Simulation summary

Ba3MgO (space group Pm-3m), (110) surface, ending in half a plane of BaMgO over 2 Ba by r²SCAN+rVV10 → work function φ 2.43 eV
tetragonal Bi2Ca4Te (space group No. 122), point defect Va_Te⁰, Te-rich by r²SCAN+rVV10 → energy of formation 4.41 eV
tetragonal Ir6RuTi (space group No. 123) by SCAN → average volume per atom 13.6 A^3/atom
monoclinic AgNa2O4Pd (space group No. 10) by r²SCAN → electron effective mass along a direction 9° from [001] 2.4 m₀, effective mass of electrons along the crystallographic b axis 7.5 m₀, m_n* at 9° to the bc-plane normal 10 m₀
tetragonal zinc tetrafluoroberyllate (space group No. 82) by r²SCAN → principal EFG component V_zz at the Zn site 1.24 ×10²¹ V/m², electric field gradient asymmetry η at the zinc nucleus 0.00, modulus of the zinc nuclear quadrupole coupling e²Qq/h 3.65 MHz, Zn NQR frequency ν_NQR (highest line) 1.10 MHz, principal EFG component V_zz at the Be site 0.008 ×10²¹ V/m², electric field gradient asymmetry η at the beryllium nucleus 0.00
triclinic O3TaZn (space group No. 2) by r²SCAN → elastic modulus c11 267 GPa, elastic modulus c12 105 GPa, elastic modulus c13 129 GPa, elastic modulus c22 284 GPa, elastic modulus c23 102 GPa, elastic modulus c33 258 GPa
tetragonal Ir2Sn2Sr (space group No. 129) by r²SCAN (remark: metallic, and in good metals electrons carry most of the heat) → K/G 3.29, P-wave velocity V_P 3.92 km/s, speed of sound (transverse waves) 1.82 km/s, average speed of sound 2.05 km/s, Debye characteristic temperature 217 K, minimum lattice contribution to the thermal conductivity 0.53 W/m·K
orthorhombic Ge2PtSr (space group No. 63) by r²SCAN → elastic modulus c44 40.8 GPa, elastic modulus c55 31.4 GPa, elastic modulus c66 36.5 GPa
rhombohedral AuGaPd2Sc4 (space group No. 166) by r²SCAN → heat of formation -0.83 eV per atom
orthorhombic In2LaPt (space group No. 63) by r²SCAN → heat of formation -0.90 eV per atom
scandium monosilicide (010)/trigonal lanthanum oxide (01-11) interface by r²SCAN+rVV10 → d_min (film–substrate) 2.06 angstrom, interface dipole potential 1.37 eV
Ba2MnS3 (space group Pnma) by r²SCAN → maximum atomic magnetic moment μ_max 4.11 μ_B, magnetic polarization J 0.00 T, lowest energy among non-FM spin configurations, referenced to FM -46 meV per magnetic atom; vs experiment: ordered moment = 3.38 μB (orthorhombic Pnma, single crystal, for Mn, 4 K, single-crystal neutron diffraction)